First-principles data

PBEsol run on CaLu2SnO6 in R3 finished: G_H = 64.50 GPa, Young's modulus (Voigt–Reuss–Hill average) = 168.5 GPa, elastic tensor component C11 = 256.5 GPa, elastic tensor component C12 = 127.1 GPa, elastic tensor component C13 = 93.30 GPa
r²SCAN run on silver dicyanamide in Pnma finished: lattice constant a = 16.05 Å, b = 3.538 Å, lattice parameter c = 6.207 Å [experimental value: a = 16.133, b = 3.612, c = 5.983 Å (diffraction, on the paper's own axes)]
PBEsol + spin-orbit coupling run on hcp Re in P63/mmc finished: TCR at 300 K = 0.36 % per K, electrical resistivity at 77 K = 2.2 uOhm cm, ρ_wire (8 nm, 300 K, best of three axes) = 21 uOhm cm, current-weighted electron mean free path at 300 K = 6.0 nm, τ_Drude (300 K) = 8.3 fs, κ_e (Wiedemann–Franz, 300 K) = 51 W/mK
r2SCAN+rVV10 run on Bi₂NdCs₃Te₆ in C2/m finished: electron effective mass for density of states calculations = 0.77 mₑ, electron effective density of states (Nc) at 300 K = 1.7e+19 per cm³, energy offset of the second conduction band from the first = 0.33 eV, effective hole mass = 1.2 mₑ, hole DOS mass m_dh = 4.2 mₑ, effective density of states at the valence band edge at 300 K = 2.1e+20 per cm³
r²SCAN run on ZnPd₈Sb₂ in Immm finished: shortest Pd–Zn distance = 2.64 Å, shortest Pd–Sb distance = 2.65 Å
r2SCAN+rVV10 run on Ta₂MnS₆ in C2/m, at 600 K finished: lattice thermal conductivity (k_L) = 7.3 W/mK, κ_L (isotopically pure) = 7.3 W/mK, lattice thermal conductivity κ_L for 100 nm grains = 4.7 W/mK, lattice thermal diffusivity α_L = 3.6 mm²/s, isochoric heat capacity Cv = 2.05 MJ/(m³ K), heat-capacity-weighted anharmonic phonon linewidth as a percentage of frequency = 2.1
r2SCAN+rVV10 run on BaCeNiSe4 in P21/m finished: ρλ along the worst axis = 773 ×10⁻¹⁶ Ω m²
r²SCAN run on Sn₃Zn₂O₈ in C2/m, at 600 K finished: third- to second-order force ratio F_3/F_2 in percent at classical thermal displacements = 22, percentage contribution of four-phonon processes to the scattering of heat-carrying phonons = 10, percentage of lattice thermal conductivity from wave-like tunnelling = 5
r2SCAN+DMFT at 600 K with a fixed double counting run on Bi₂PdCo₂ in I4/mmm, double counting: fixed, bands: r2scan, kelvin: 600 finished: relative DMFT spectral weight of the magnetic ions at the poorer gap edge (taken as 0 for no gap or a gap set by a wide band) = 0.00 %
PBEsol run on Cu2Hg2In2TeS5 in P1 finished: ΔE_f = -0.36 eV/atom
r2SCAN+rVV10 run on cubic HfB₁₂(100)/cubic YSe(100) interface finished: W_sep = 2.00 J/m2, smallest cross-interface atomic separation = 2.23 Å, contact potential V_c = 2.03 eV
r²SCAN run on tantala in Pbam finished: conduction-band Fröhlich electron–phonon coupling constant = 2.39, polaron binding energy for electrons = 204 meV, electron polaron effective mass = 1.4 mₑ, α_h = 6.34, mean LO phonon frequency ω_LO = 82 meV
HSE06 + spin-orbit coupling run on Pd₂KO₃ in R-3m finished: ratio of electrical conductivity to relaxation time at 900 K without doping = 0.00038 ×10¹⁸ per Ω m s
HSE06 run on TbAgSe2 in I41md finished: ratio of electrical conductivity to relaxation time at 900 K without doping = 0.0010 ×10¹⁸ per Ω m s
r²SCAN run on AlZnAg₂ in P4/mmm finished: plasma frequency = 7.93 eV, root mean square (RMS) electron velocity on the Fermi surface = 14.7 ×10⁵ m/s, figure of merit ρ_0λ = 11.6 ×10⁻¹⁶ Ω m², plasma frequency along the direction where it is lowest = 7.92 eV, ω_p,max = 7.95 eV, ρλ along the most favorable axis = 11.6 ×10⁻¹⁶ Ω m²
r²SCAN run on AuIr₄Nb₅ in P4/mmm finished: small-sphere absorption in water over the 400–700 nm range = 9.7 μm²/μm³, small-sphere absorption in water over the 700–1350 nm range = 5.7 μm²/μm³
r2SCAN+rVV10 run on hexagonal Hf(0001)/hexagonal TaB₂(0001) interface finished: W_sep = 7.37 J/m2, smallest cross-interface atomic separation = 2.45 Å, contact potential V_c = -1.58 eV
r²SCAN run on SnHfSi₄O₁₂ in C2/c finished: shear modulus = 54 GPa, elastic modulus = 135 GPa
r2SCAN+U run on Sr₂CoO₆H₆ in P2₁/c finished: mean Bader charge on strontium atoms = 1.66 e, mean Bader charge on cobalt atoms = 1.38 e, mean Bader charge on oxygen atoms = -1.33 e, mean Bader charge on hydrogen atoms = 0.55 e
r2SCAN shifted to the HSE06 gap run on Ba6SrZr(BO3)6 in R-3 finished: direct optical absorption onset E_onset at 1 μm⁻¹ = 5.93 eV, calculated blueshift of the absorption onset from the bandgap = 0.05 eV, direct optical absorption onset E_onset at 10 μm⁻¹ = 6.06 eV, absorption coefficient at 589 nm from direct transitions = 0.00 per μm, ideal solar cell efficiency for a 0.5 μm thick absorber with direct absorption only = 0.0 %
G0W0 with spin-orbit coupling run on ScPSe₄ in C2/m finished: calculated E_g = 2.30 eV
r²SCAN run on LaCeAsO2 in I4mm finished: mean Bader charge on lanthanum atoms = 1.96 e, mean Bader charge on cerium atoms = 2.08 e, mean Bader charge on arsenic atoms = -1.47 e, mean Bader charge on oxygen atoms = -1.28 e
r²SCAN run on Al₂Cu₂PdRhTi₂ in P-4m2 finished: ρλ along the worst axis = 15.4 ×10⁻¹⁶ Ω m²
r²SCAN run on AlNb₂C MAX phase in P6₃/mmc, (10-11) surface plane, outermost layer C, subsurface Al finished: work function = 4.52 eV
r2SCAN shifted to the HSE06 gap run on CsTaTeO6 in P312 finished: long-wavelength refractive index = 1.78, high-frequency dielectric constant = 3.18, 589 nm refractive index = 1.82, optical birefringence (λ → ∞) = 0.096, optical birefringence at 589 nm = 0.108, V_d = 34
r2SCAN+rVV10 run on TaCu₂KSe₄ in Ama2 finished: distance to the convex hull = 0.0 meV per atom, atomization energy per atom = 4.37 eV/atom, crystal density = 5.44 g cm⁻³, heat of formation with spin-orbit effects included = -0.830 eV/atom
r2SCAN+rVV10 run on Ga₂Mg₂Te₅ in P-3m1 finished: effective mass of electrons = 0.13 mₑ
r2SCAN+rVV10 run on ZnPb₂O₂Cl₂ in C2/m finished: electron affinity E_EA of the free-standing monolayer = 2.33 eV, vertical distance between the top and bottom atoms of a layer = 3.61 Å, bulk interlayer spacing = 6.37 Å, shortest distance between atoms in adjacent layers = 3.53 Å
r2SCAN+rVV10 run on LaSrAsTe in R3m finished: energy separation between the two highest valence bands = 0.00 eV
r²SCAN run on SnAu₈Ca₂ in C2/m finished: electron occupation of the 5d subshell per gold atom = 9.8, centre of gravity of the occupied Au 5d states with respect to the Fermi energy = -4.45 eV, electron occupation of the 5s subshell per tin atom = 1.7, centre of gravity of the occupied Sn 5s states with respect to the Fermi energy = -7.23 eV, electron occupation of the 5p subshell per tin atom = 3.2, centre of gravity of the occupied Sn 5p states with respect to the Fermi energy = -2.94 eV
HSE06 run on PtRb₂ in Fm-3m, on the lattice of Cs2Pt finished: calculated lowest direct bandgap = 2.181 eV
r2SCAN+rVV10 run on PdRb₂Se₁₆ in P-4b2 finished: average atomic basin volume of rubidium from Bader analysis = 31.6 Å^3, average atomic basin volume of palladium from Bader analysis = 21.5 Å^3, average atomic basin volume of selenium from Bader analysis = 29.3 Å^3